We ran HSE on a substitutional Mn impurity at the Li site (site 1 of 2) in β-lithium phosphate (16.7% Mn doping) (remark: doubtful: the cells may differ in a second way, such as a distortion that only some of them made, so their differences needn't come from the stated change) and found that its calculated largest energy gap near the Fermi level is 2.093 eV, its calculated energy gap between occupied and unoccupied states is 1.811 eV and its highest spin magnetic moment among all atomic sites is 3.718 μB. Experimentally, undoped Li3PO4 (Pnma) has an optical gap of 8.16 eV (single crystal, 293 K, optical absorption edge at K = 100 cm-1).

When a substitutional Sb impurity at the Pt site in tetragonal K2PtCl4 (potassium tetrachloroplatinate) (space group P4/mmm, no. 123) (1-in-4 replacement) is calculated with DFT-LDA (remark: doubtful), the calculated largest energy gap near the Fermi level is 0.989 eV.